DFT results

compound	space group	case	theory	result	experiment
CaLaCrWO6	Pc	(010) surface, ending in 2 O over Ca, from the bulk band edges	HSE06	valence band maximum below the vacuum level 3.97 eV	-
HfIr₃	Pm3̄m	-	r²SCAN	crystal density 20.47 g/cc; mean nearest-neighbour distance 2.787 Å; cell length a 3.942 Å; mean Hf-site bond distance (CN = 12) 2.787 Å	a = 3.926 Å (diffraction)
BiF₄Li	I4₁/a	neutral vacant Bi site (VBi), Bi-rich	r²SCAN	unrelaxed defect formation energy 12.98 eV; total magnetic moment change ΔM 1 Bohr magnetons	-
LiSrYSe3	C2/m	-	r²SCAN+rVV10	energy above the ground-state hull 13 meV per atom; cohesive energy 4.76 eV atom⁻¹; crystal density 4.61 g/cc	-
Br₆LiMgSc	P3̄1c	-	HSE06	computed smallest direct gap 4.37 eV; bandgap calculated with spin–orbit coupling (SOC) 4.15 eV; computed direct band gap with SOC 4.24 eV	-
C₁₄H₄N₂O₈Pb₂	C2/c	-	r²SCAN + spin-orbit coupling	valence-band spin splitting Δv 0.00 meV; spin-splitting parameter α of the valence band 0.00 eV Å; conduction-band spin splitting Δc 0.00 meV; spin-splitting strength α in the conduction band 0.00 eV Å	-
Hf4C3S	R-3m	-	r²SCAN	ε″ (interband, 0.5 eV) 60; ε″ (interband, 0.75 eV) 32; ε″ (interband, 1 eV) 23; ε″ (interband, 1.25 eV) 21; ε″ (interband, 1.5 eV) 17; ε″ (interband, 2 eV) 9.6	-
MgZnTe2	I-42d	holes	r²SCAN + spin-orbit coupling	Seebeck coefficient at 900 K and a carrier concentration of 1e+18 cm⁻³ 657 uV/K; Seebeck coefficient at 900 K and a carrier concentration of 1e+19 cm⁻³ 459 uV/K; Seebeck coefficient at 900 K and a carrier concentration of 1e+20 cm⁻³ 266 uV/K; Seebeck coefficient at 900 K and a carrier concentration of 1e+21 cm⁻³ 108 uV/K	-
A15 GeMo₃	-	molybdenum 3d core state, reference: molybdenum, in space group 229	r²SCAN	binding energy below the Fermi energy 227.75 eV; BE shift -0.15 eV; initial-state core-level shift -0.02 eV; relaxation contribution to the binding energy shift -0.13 eV	-
SbSn₅Te₄	I4/mmm	-	r²SCAN+rVV10	ε″ (interband, 3 eV) 12; ε″ (interband, 5 eV) 2.1	-
Hg3AsSe4I	P63mc	at 300 K	r²SCAN+rVV10	lattice thermal conductivity along the a axis 0.52 W/(m K); lattice contribution to the b-axis thermal conductivity 0.52 W/(m K); c-axis phonon thermal conductivity kph 0.26 W/(m K)	-
MgO(100)/MgGeAs₂(001) heterojunction	-	-	r²SCAN+rVV10 with HSE06 band edges	barrier height for holes going from MgO to MgGeAs₂ -1.38 eV; barrier height for electrons going from MgGeAs₂ to MgO 3.80 eV	-
Cu2HgSiS4	I-42m	-	HSE06 + spin-orbit coupling	intrinsic charge-carrier density (ni, 900 K) 4e+15 cm⁻³	-
BaGeLi₂Te₄	I4̄2m	-	r²SCAN+rVV10 shifted to the HSE06 gap	computed absorption onset relative to the band gap 1.22 eV; energy at which direct absorption first reaches 10 per micrometre 2.71 eV; linear absorption coefficient (direct transitions, 589 nm) 1.0 per μm; η_max of an ideal 0.5 μm thick solar cell (direct transitions only) 9.3 %	-
Ga₂SnTe	I4̄2d	-	Boltzmann equation in r²SCAN	fraction of the phonon thermal conductivity carried by interband tunneling at 300 K (r2SCAN BTE) 1.00 %; lattice thermal conductivity anisotropy ratio κ_max/κ_min at 300 K (BTE, r2SCAN) 1.12; r2SCAN BTE phonon thermal conductivity κph in the direction of poorest heat conduction at 300 K 8.24 W/(m K); mean phonon Γ/ω at 300 K (r2SCAN BTE) 1.10 %; Tr(κL)/3 (r2SCAN, T = 300 K) 8.9 W/(m K)	-
Mn2VS6	C2/m	-	r²SCAN+rVV10	volume 18.2 Å³ per atom	-
Bi2Te3	Fmm2	-	r²SCAN+rVV10	electric field gradient Vzz at Bi 3.50 ×10²¹ V/m²; EFG asymmetry (Bi) 0.03; Bi NQCC (absolute value) 35.7 MHz; Bi NQR frequency ν_NQR (highest line) 5.96 MHz	-
Al₂Fe₂IrMn₂Pt	P4̄m2	-	r²SCAN	computed energy gap 0.00 eV	-
Al₄Co₂CuRu	I4/mmm	under biaxial strain of +0.75% in the (001) plane	r²SCAN	volume 12.2 Å³ per atom	-
Cl₆InMgNp	P3̄1c	-	r²SCAN+U	volume 31.2 Å³ per atom	-
Mg₅Nb₂O₁₀	P1̄	without spin polarization	r²SCAN	B0 109 GPa	-
anti-Ruddlesden–Popper As₂Ca₄O	-	under biaxial strain of -0.75% in the (100) plane	r²SCAN	hole conductivity effective mass (directional harmonic mean) 0.401 m_e; energy difference ΔE with respect to the unstrained lattice 1.333 meV per atom; average of the two in-plane principal stresses (tension taken as positive) -1.158 GPa	-
MoNi2Rh	Pmmn	-	r²SCAN	volume-normalized absorption cross section of a small nanosphere in water (400–700 nm) 6.6 μm²/μm³; volume-normalized absorption cross section of a small nanosphere in water (700–1350 nm) 2.4 μm²/μm³	-
calcium fluoride	Fm3̄m	interstitial Pt diffusion, fluorite-type, neutral	r²SCAN	migration barrier for 3D diffusion 0.84 eV	-